With r2SCAN+rVV10, we obtain for a neutral In vacancy in In4GeSb2Te (I-42m) (In-rich) an unrelaxed defect formation energy of 3.13 eV.
Calculations on UMoC$_{2}$ (Pnma, orthorhombic) with DFT-r2SCAN yield an average atomic basin volume of uranium from Bader analysis of 16.1 Å3, an average atomic basin volume of molybdenum from Bader analysis of 12.7 Å3 and an average atomic basin volume of carbon from Bader analysis of 10.9 Å3.
With r2SCAN with spin–orbit coupling, we obtain for La4TiO4Se4 (C2/m) (remark: The undoped crystal's own electrons and holes change the coefficient by 10 μV/K or more up to 10¹⁸ per cm³ at 600 K and up to 10¹⁹ at 900 K, and the second set's often at heavier doping and lower temperature too. Those values, of which some even have their sign reversed, hang on the gap, and on giving electrons and holes the same relaxation time. r2SCAN usually makes a gap too narrow. HSE06 gives these bands a gap of 1.42 eV) a n$_{i}$ at 600 K of 1.8e+17 cm^-3 and a n$_{i}$ at 900 K of 3.9e+18 cm^-3.
With DFT-r2SCAN, we obtain for Ti$_{6}$VSb (Amm2, orthorhombic) a plasma frequency ω$_{p}$ of 1.61 eV, an rms Fermi velocity ⟨v_F²⟩^(1/2) of 1.42 ×10⁵ m/s, an electrical resistivity times electron MFP of 30.3 ×10⁻¹⁶ Ω m², a smallest principal plasma frequency of 1.11 eV, a Drude plasma energy (maximum over directions) of 2.06 eV and a ρλ product along the best axis of 19.6 ×10⁻¹⁶ Ω m².
With DFT-HSE06, we obtain for Rb$_{3}$PuF$_{6}$ (P2$_{1}$/c, monoclinic) a calculated smallest direct band-gap energy E$_{g}$,dir of 3.49 eV.
With HISS+SOC, we obtain for fluorite-type PtSn$_{2}$ (-0.75% biaxial strain in the (111) plane) a calculated E$_{g}$ of 0.00 eV.
Calculations on rhombohedral boron carbide (at 600 K) with DFT-r2SCAN yield a κ$_{L}$ along a of 56 W m⁻¹ K⁻¹, a lattice thermal conductivity along the b axis of 56 W m⁻¹ K⁻¹ and a κ$_{ph}$ ∥ c of 62 W m⁻¹ K⁻¹.
Calculations on hexagonal Al3PrC3 (#187) with DFT-r2SCAN yield a bulk elastic modulus of 156 GPa.
Calculations on Te (10-10) (P3$_{1}$21) with a ZrO$_{2}$ (110) (P2$_{1}$/c) overlayer with r2SCAN+rVV10 with HSE06 band edges yield a valence band discontinuity ΔE$_{v}$ (positive if higher in ZrO$_{2}$) of -2.50 eV and a conduction band discontinuity ΔE$_{c}$ (positive if higher in ZrO$_{2}$) of 2.29 eV.
Calculations on Sr$_{8}$Sb$_{5}$I (I-4, tetragonal) with r2SCAN+rVV10 yield a bulk modulus of elasticity of 33.7 GPa.
With r2SCAN+rVV10, we obtain for C$_{13}$H$_{11}$N$_{3}$O$_{2}$ (Cc, monoclinic) a hull distance of 339 meV/atom, an E$_{coh}$ of 5.05 eV/atom and a crystallographic density D$_{x}$ of 1.47 g/cc.
Calculations on KMnTeO$_{6}$ (P312, trigonal) with DFT-r2SCAN yield a J$_{s}$ of 0.18 T.
With DFT-r2SCAN, we obtain for TiRh$_{3}$Zn$_{2}$ (Cmmm, orthorhombic) an average QTAIM charge of Ti of 1.56 e, an average QTAIM charge of Rh of -0.77 e and an average QTAIM charge of Zn of 0.38 e.
Calculations on Tl6SI4 (P4/mnc) with DFT-r2SCAN yield a calculated largest energy gap near the Fermi level of 1.986 eV and a calculated E$_{LUMO}$ − E$_{HOMO}$ of 1.986 eV. As measured, Tl6SI4 (P4/mnc) has a band gap of 2.04 eV (direct).
Calculations on FePtO4 (I41md) with r2SCAN+U yield a volume-specific absorption cross-section σ$_{abs}$/V of a small sphere in H₂O (400–700 nm) of 8.7 μm²/μm³ and a volume-specific absorption cross-section σ$_{abs}$/V of a small sphere in H₂O (700–1350 nm) of 8.9 μm²/μm³.
With DFT-r2SCAN, we obtain for Zr$_{2}$TiZn$_{6}$ (P6/mmm, hexagonal) an electric field gradient V$_{zz}$ at Zr of -12.1 ×10²¹ V/m², an asymmetry parameter of the electric field gradient at Zr of 0.03, a magnitude of the Zr quadrupole coupling constant of 51.3 MHz, a position of the highest-frequency peak in the zirconium NQR spectrum of 15.4 MHz, an electric field gradient V$_{zz}$ at Ti of -5.37 ×10²¹ V/m² and an asymmetry parameter of the electric field gradient at Ti of 0.06.
With DFT-PBEsol, we obtain for CdZnAl4O8 (R3m) a bulk elastic modulus of 189 GPa.
With DFT-r2SCAN, we obtain for TiIrGe (P-6m2, hexagonal) a Debye temperature (elastic) of 359.4 K. When TiIrGe (Pnma) is measured, the Debye temperature is 399 K (polycrystal, calorimetric, T^3 term of low-temperature specific heat).
With DFT-r2SCAN, we obtain for Zr$_{4}$Co$_{2}$Zn$_{5}$ (P2/m, monoclinic) a net spin moment of 0.00 Bohr magnetons per atom.
Calculations on ordered CdSe$_{0.25}$Te$_{0.75}$ (R3m, rhombohedral) with DFT-r2SCAN yield a median optical transition energy of 4.805 eV.
Calculations on TaV$_{2}$C (Cmcm, orthorhombic) with SevenNet-l3i5 (machine-learned potential) yield a lowest zone-center optical phonon frequency (negative if imaginary) of 85.02 1/cm.
With DFT-HSE06, we obtain for a bismuth vacancy defect in half-Heusler LaPdBi a transition level ε(+/0) measured from the VBM of 0.46 eV and a donor ionization energy (+/0) of 0.01 eV.
With DFT-r2SCAN, we obtain for Sc$_{2}$WO$_{6}$ (P4$_{2}$/mnm, tetragonal) (at 300 K) a size of cubic forces relative to harmonic forces in per cent for classical thermal motion of 15, a four-phonon percentage of the total scattering rate of heat-carrying phonons of 7 and a percent of lattice heat conduction due to interband phonon tunneling of 6.
Calculations on Zr$_{2}$As (Pnma, orthorhombic) with DFT-r2SCAN yield a second-order elastic constant C$_{44}$ of 84.3 GPa, a second-order elastic constant C$_{55}$ of 42.0 GPa and a second-order elastic constant C$_{66}$ of 96.3 GPa.